Simulation summary

Task: estimate the DFT-r2SCAN result for Cu2Zn3 [P-3m1].
Answer: mean Bader charge (Cu) -0.29 e and mean Bader charge (Zn) 0.19 e

Task: estimate the DFT-r2SCAN result for a (110)-oriented surface of MnN [I4/m] (15.8 Å film).
Answer: work function 5.4 eV

Task: estimate the r2SCAN+rVV10 result for defect chalcopyrite ZnIn2Se4.
Answer: volume 27 Å³ per atom
Experiment gives it a volume of 26.60 Å³/atom (diffraction).

Q: What does DFT-r2SCAN give for Mg2Rh5PdB2 [P4/mbm]?
A: The width of hyperbolic range is 0.00 eV and the mean interband ε2 from 800 to 2500 nm is 36.

Task: estimate the r2SCAN+rVV10 result for Cs2TlIn2 [I4/mmm].
Answer: volume 39 Å³ per atom

Task: estimate the DFT-r2SCAN result for TaNb2Tc3 [P4/mmm].
Answer: volume 16 Å³ per atom

Q: What does r2SCAN+rVV10 give for PaHSI [R3m]?
A: The calculated band gap is 0.0 eV.

Task: estimate the HSE06+D3 result for Ho2PoS2 [Immm].
Answer: volume 29 Å³ per atom

Task: estimate the DFT-r2SCAN result for MnGa2Se3S [P1].
Answer: distance to the next valence band of its spin 0.11 eV

Q: What does r2SCAN+rVV10 and r2SCAN give for Ba3As14 [P2_1/c]?
A: The strongest infrared line is 146 cm-1, the strongest infrared line's intensity is 194 km/mol, the total infrared intensity is 1131 km/mol and the highest polar longitudinal frequency is 264 cm-1.

Task: estimate the DFT-r2SCAN result for Bi13O20 [I23].
Answer: energy above hull 24 meV/atom, cohesive energy 3.87 eV/atom, density 9.17 g/cm³ and formation energy with spin-orbit coupling -1.077 eV/atom

Task: estimate the DFT-r2SCAN result for Mn2Pd5Cu [Cmmm].
Answer: volume 14 Å³ per atom